{"compound": "FrRbK2OI2", "space_group": "#107", "method": "r²SCAN", "enthalpy of formation [eV/atom]": -1.57}
{"compound": "orthorhombic Cr2Mo3O12", "space_group": "Pbcn", "method": "r2SCAN+DMFT at 600 K", "DMFT magnetic-ion character of the band-edge states (lesser of the two edge values, 0 if there is no gap or a broad band defines it) [%]": 34}
{"compound": "TeOF2", "space_group": "#4", "system": "O_{F}, 2a site at x = 0.3, y = 0.08, z = 0.17, growth conditions giving the lowest defect formation energy", "method": "r2SCAN+rVV10 with HSE06 band edges", "E_f(q = -1, EF = E_VBM) [eV]": 3.29}
{"compound": "Ca2Ir2Si", "space_group": "C2/c", "observed": "volume = 20.21 Å³/atom (diffraction)", "method": "r²SCAN", "average volume per atom [Å3/atom]": 20.2}
{"compound": "anti-K2NiF4-type Ba4Bi2O", "system": "electron transport", "method": "HSE06 + SOC", "Seebeck coefficient at 900 K and a carrier concentration of 1e+18 cm⁻³ [uV/K]": -128, "Seebeck coefficient at 900 K and a carrier concentration of 1e+19 cm⁻³ [uV/K]": -267, "Seebeck coefficient at 900 K and a carrier concentration of 1e+20 cm⁻³ [uV/K]": -127}
{"compound": "C16H30N4O2S2", "space_group": "#2", "method": "r2SCAN+rVV10", "modulus of rigidity [GPa]": 5.8, "elastic modulus [GPa]": 15.1, "Poisson's ratio σ": 0.31, "crystallographic density Dx [g/cm3]": 1.36, "bulk modulus (K) [GPa]": 12.9, "elastic anisotropy index Aᵁ": 1.7}
{"compound": "orthorhombic Na2S5 (011) covered by orthorhombic GdAlO3 (100)", "method": "r2SCAN+rVV10 with HSE06 band edges", "remark": "4f levels left out", "valence band offset (GdAlO3 relative to Na2S5) [eV]": -1.47, "conduction band offset (GdAlO3 relative to Na2S5) [eV]": 2.58}
{"compound": "Pt2Pd3Cu", "space_group": "P4/mmm", "method": "MACE-MPA-0 (machine-learned potential)", "elastic stiffness constant C44 [GPa]": 85.03, "Hill-averaged Poisson ratio": 0.351, "longitudinal acoustic velocity (polycrystalline average) [km/s]": 4.290, "polycrystalline transverse sound velocity [km/s]": 2.054, "θD^el [K]": 279.4}
{"compound": "Na2FeSn(PO4)3", "space_group": "#5", "method": "r2SCAN+U", "distance between the nearest phosphorus and oxygen atoms [Å]": 1.52, "distance between the nearest iron and oxygen atoms [Å]": 1.90, "distance between the nearest tin and oxygen atoms [Å]": 2.02, "distance between the nearest sodium and oxygen atoms [Å]": 2.34}
{"compound": "Mn8O13F3", "space_group": "#1", "method": "r2SCAN+U", "distance between the nearest manganese and oxygen atoms [Å]": 1.81, "distance between the nearest manganese and fluorine atoms [Å]": 1.97}
{"compound": "C10H18P2Pb", "space_group": "#15", "method": "HSE06", "computed electronic band gap [eV]": 2.57}
{"compound": "ordered V5In0.5Ga0.5", "space_group": "#12", "system": "+2% biaxial strain parallel to (100), zero out-of-plane strain", "method": "r²SCAN", "lowest ω_opt(Γ) (< 0 if imaginary) [cm-1]": 69.82}
{"compound": "La7SiBi2N2", "space_group": "#139", "method": "r2SCAN+rVV10", "spectral position of the reflectivity minimum [nm]": 740, "reflectivity at the dip [%]": 33}
{"compound": "amorphous Zn41In28Sn24W7 oxide", "method": "r2SCAN+rVV10", "remark": "a learned potential made the glass", "mass density ρm [g/cm3]": 6.40}
{"compound": "Rb2WO2F4", "space_group": "#12", "method": "r²SCAN", "avg. Bader vol. (Rb) [Å^3]": 24.6, "avg. Bader vol. (W) [Å^3]": 8.6, "avg. Bader vol. (O) [Å^3]": 16.9, "avg. Bader vol. (F) [Å^3]": 14.7}
{"compound": "Na3AlSe3", "space_group": "P21/c", "method": "r2SCAN+rVV10", "Pugh's ratio B/G": 2.36, "P-wave velocity VP [km/s]": 3.56, "transverse elastic wave velocity vt [km/s]": 1.85, "mean sound velocity vm [km/s]": 2.07, "Debye temperature θD [K]": 212, "minimum phonon thermal conductivity [W/(m K)]": 0.48}
{"compound": "rhombohedral yttrium oxyfluoride", "system": "Y_{i}", "method": "HSE06", "zero-phonon line for hole capture in charge state +2 [eV]": 4.30, "reorganization energy for hole capture by the q = +2 defect [eV]": 0.92, "mean phonon energy ħω for hole capture at q = +2 [meV]": 61, "S (Huang–Rhys, lower bound) for h⁺ capture at q = +2": 15.1, "classical barrier height Eb for nonradiative h⁺ capture at q = +2 [eV]": 3.09, "free-to-bound emission peak (radiative hole capture, initial q = +2) [eV]": 3.38}
{"compound": "barium titanium oxide (Ba3TiO5)", "space_group": "#140", "system": "(101) surface, top layer a half layer of O, then O and Ba", "method": "r²SCAN", "surface energy per unit area [J/m^2]": 0.66}
{"compound": "vanadium nickel nitride (V3Ni2N)", "space_group": "#213", "method": "r²SCAN", "distance between the nearest vanadium and nitrogen atoms [Å]": 1.99, "first-neighbor distance r(Ni–Ni) [Å]": 2.36}
{"compound": "thallium chromium bromide (Tl3CrBr6)", "space_group": "#14", "method": "r2SCAN+U+rVV10", "b-axis hole mass mh,b [m₀]": 0.63, "hole effective mass at 2° from the a* axis [m₀]": 1.1, "hole effective mass at 2° from the c axis [m₀]": 1.7}
{"compound": "gallium rhodium sulfide (GaRhS3)", "space_group": "#62", "method": "r²SCAN", "electron effective mass along b [m₀]": 0.64, "electron mass parallel to the a-axis [m₀]": 1.0, "effective electron mass in the c direction [m₀]": 4.4}
{"compound": "C26H14F4I2N6", "space_group": "#2", "method": "r2SCAN+rVV10", "convex hull distance ΔE_hull [meV per atom]": 367, "atomization energy per atom [eV/atom]": 5.22, "crystallographic density Dx [g/cm3]": 2.09, "formation enthalpy with spin-orbit coupling [eV/atom]": -0.058}
{"compound": "ordered Ba0.2Sr0.8FeO3", "space_group": "#65", "method": "r2SCAN+U", "single-crystal elastic constant C11 [GPa]": 301, "single-crystal elastic constant C12 [GPa]": 78.2, "single-crystal elastic constant C13 [GPa]": 103, "single-crystal elastic constant C22 [GPa]": 301, "single-crystal elastic constant C23 [GPa]": 104, "single-crystal elastic constant C33 [GPa]": 277}
{"compound": "LiAl(CO3)2", "space_group": "#148", "system": "temperature: 300, grain: 20", "method": "Boltzmann equation in PET-MAD, on a structure that the potential relaxed and DFT didn't", "κl,avg (grain size 20 nm, 300 K, MLIP-BTE) [W/(m K)]": 4.87}
{"compound": "Mg-Pt-Al compound Mg2Pt4Al3", "space_group": "#64", "method": "r²SCAN", "real part ε1 of the complex permittivity for 633 nm light": -11, "imaginary permittivity ε″ at 633 nm": 14}
{"compound": "silver magnesium titanium selenide (Ag2MgTiSe4)", "space_group": "#82", "method": "r2SCAN + SOC", "remark": "The undoped crystal's own electrons and holes change the coefficient by 10 μV/K or more up to 10¹⁸ per cm³ at 900 K, and the second set's often at heavier doping and lower temperature too. Those values hang on the gap, and on giving electrons and holes the same relaxation time. r2SCAN usually makes a gap too narrow. HSE06 gives these bands a gap of 2.02 eV", "600 K thermoelectric power (TEP) without doping [uV/K]": 37, "900 K thermoelectric power (TEP) without doping [uV/K]": -25}
{"compound": "scandium copper carbide (Sc8CuC4)", "space_group": "#87", "method": "r²SCAN", "modulus of rigidity [GPa]": 43.2, "elastic modulus [GPa]": 112, "Poisson's ratio σ": 0.29, "crystallographic density Dx [g/cm3]": 3.58, "bulk modulus (K) [GPa]": 88.6, "elastic anisotropy index Aᵁ": 0.92}
{"compound": "AgPtTeO6", "space_group": "#15", "method": "r²SCAN", "magnetic moment per atom [μB/atom]": 0.00}
{"compound": "ordered Rb0.5K0.5ZnSb", "space_group": "#164", "method": "PET-OMAD-S (machine-learned potential)", "elastic stiffness constant C44 [GPa]": 11.82, "Hill-averaged Poisson ratio": 0.214, "longitudinal acoustic velocity (polycrystalline average) [km/s]": 3.480, "polycrystalline transverse sound velocity [km/s]": 2.099, "θD^el [K]": 218.8}
{"compound": "lithium silver tin chloride (LiAgSnCl4)", "space_group": "#74", "method": "HSE06", "computed direct gap Eg^dir [eV]": 4.08, "computed band gap in the presence of spin-orbit coupling [eV]": 3.77, "computed direct gap Eg,dir with spin-orbit coupling included [eV]": 4.03}
{"compound": "zirconium nickel germanide (Zr4NiGe)", "space_group": "#124", "method": "r²SCAN", "number of electrons in occupied 4d states per Zr atom": 3.1, "centre of gravity of the occupied Zr 4d states with respect to the Fermi energy [eV]": -1.47, "number of electrons in occupied 3d states per Ni atom": 8.8, "centre of gravity of the occupied Ni 3d states with respect to the Fermi energy [eV]": -2.35, "number of electrons in occupied 4s states per Ge atom": 1.3, "centre of gravity of the occupied Ge 4s states with respect to the Fermi energy [eV]": -8.86}
{"compound": "KNiAsO4", "space_group": "R-3", "method": "r2SCAN+U", "frequency of the highest phonon mode [cm-1]": 899, "highest zone-center longitudinal optical phonon frequency [cm-1]": 896, "centroid of the phonon DOS [cm-1]": 360, "equivalent Debye temperature for the first phonon frequency moment [K]": 691, "widest phononic band gap [cm-1]": 244, "ZPE [meV per atom]": 67.0}